DFT results

When SrMgAg5 (I-4m2) (-0.75% uniaxial strain along [001]) is calculated with PET-OMAD-S (machine-learned potential), the volume per atom is 19.8 Å3/atom.
We ran hybrid DFT (HSE06) on NaCl-type SnSe (-3% axial strain in the [111] direction) and found that its volume per atom is 26.8 Å3/atom. Experiment gives unstrained SnSe (Fm-3m) a volume of 27.27 Å³/atom (diffraction).
When CaSn<sub>4</sub>Te<sub>5</sub> (calcium tin telluride) (I4/m) is calculated with r2SCAN+rVV10, the volume per atom is 32.0 Å3/atom.
When Ba<sub>16</sub>Hf<sub>3</sub>ZrTi<sub>12</sub>O<sub>48</sub> (I4mm) is calculated with HSEsol, the volume per atom is 12.8 Å3/atom.